Calculated properties

At the r2SCAN0 level, forsterite (Mg2SiO4) (Pnma) (remark: without LO-TO splitting) shows a highest-frequency Γ mode without LO–TO splitting of 1016 cm-1. In the lab, it shows a highest zone-centre phonon of 987 cm⁻¹ (single crystal, infrared reflectivity).
According to r²SCAN, CuO4Pb2Zn (P4/mmm) (remark: without LO-TO splitting) has a highest-frequency Γ mode without LO–TO splitting of 757 cm-1.
At the r2SCAN+rVV10 level, As2CuF12 (P-1) (remark: without LO-TO splitting) shows a highest-frequency Γ mode without LO–TO splitting of 772 cm-1.
According to GGA-PBEsol, Mg2Zn2S3Te (Amm2) (at 3 GPa) (remark: without LO-TO splitting) has a highest-frequency Γ mode without LO–TO splitting of 411 cm-1.
According to HSE06+D3(BJ), skippenite (Bi2Se2Te) (R-3m) (remark: without LO-TO splitting) has a highest-frequency Γ mode without LO–TO splitting of 181 cm-1. When it is measured, the highest zone-centre phonon is 159 cm⁻¹ (rhombohedral tetradymite-type, 300 K, polarised micro-Raman).
At the r2SCAN+rVV10 level, FrH5K4 (C2/m) (remark: without LO-TO splitting) shows a highest-frequency Γ mode without LO–TO splitting of 793 cm-1.
At the r2SCAN+U level, Mn2O6V (P4_2/mnm) (remark: without LO-TO splitting) shows a highest-frequency Γ mode without LO–TO splitting of 757 cm-1.
According to HSE, AuCoS2 (R-3m) (remark: without LO-TO splitting) has a highest-frequency Γ mode without LO–TO splitting of 459 cm-1.
At the r²SCAN level, CuO6SrTe2 (C2/c) (remark: without LO-TO splitting) shows a highest-frequency Γ mode without LO–TO splitting of 804 cm-1.
According to r2SCAN+rVV10, Ba3Se2Te (P-3m1) (remark: without LO-TO splitting) has a highest-frequency Γ mode without LO–TO splitting of 152 cm-1.
At the GGA-PBEsol level, AgAlSc (P-6m2) (remark: without LO-TO splitting) shows a highest-frequency Γ mode without LO–TO splitting of 303 cm-1.
According to r2SCAN+U, BiInMnO6 (P-31c) (remark: without LO-TO splitting) has a highest-frequency Γ mode without LO–TO splitting of 678 cm-1.
According to MACE-MPA-0 (machine-learned potential), LaPdAl (C2/m) (remark: without LO-TO splitting) has a highest-frequency Γ mode without LO–TO splitting of 278 cm-1.
According to GGA-PBEsol, Al4CaGa3 (P4/mmm) (remark: without LO-TO splitting) has a highest-frequency Γ mode without LO–TO splitting of 305 cm-1.
At the rVV10 level, Ti2SSe2Te (P3m1) (on the lattice of Hf2SSe2Te) (remark: without LO-TO splitting) shows a highest-frequency Γ mode without LO–TO splitting of 270 cm-1.
At the r²SCAN level, BaPt2P3 (P21/c) (remark: without LO-TO splitting) shows a highest-frequency Γ mode without LO–TO splitting of 493 cm-1.
At the PET-OMat-S (machine-learned potential) level, GdTeSe2O (P4/nmm) (+1.2% shear strain between [100] and [001]) (remark: without LO-TO splitting) shows a highest-frequency Γ mode without LO–TO splitting of 435 cm-1.
According to HSE, InPd3 (Pm-3m) (remark: without LO-TO splitting) has a highest-frequency Γ mode without LO–TO splitting of 193 cm-1.
At the r²SCAN level, B6O16Si2Sr3 (P-1) (remark: without LO-TO splitting) shows a highest-frequency Γ mode without LO–TO splitting of 1378 cm-1.
At the PET-OMat-S (machine-learned potential) level, VRh (Pm-3m) (remark: without LO-TO splitting) shows a highest-frequency Γ mode without LO–TO splitting of 87 cm-1.
According to GGA-PBEsol, Mg2In (P-62m) (remark: without LO-TO splitting) has a highest-frequency Γ mode without LO–TO splitting of 231 cm-1.
At the r²SCAN level, AlP3Si (Pnma) (remark: without LO-TO splitting) shows a highest-frequency Γ mode without LO–TO splitting of 514 cm-1.
According to GGA-PBEsol, HgSc2Se2Te2 (C2) (+3% biaxial strain parallel to (001), zero out-of-plane strain) (remark: without LO-TO splitting) has a highest-frequency Γ mode without LO–TO splitting of 270 cm-1.
At the r2SCAN+U level, CoO6Sr3Y (R-3c) (remark: without LO-TO splitting) shows a highest-frequency Γ mode without LO–TO splitting of 585 cm-1.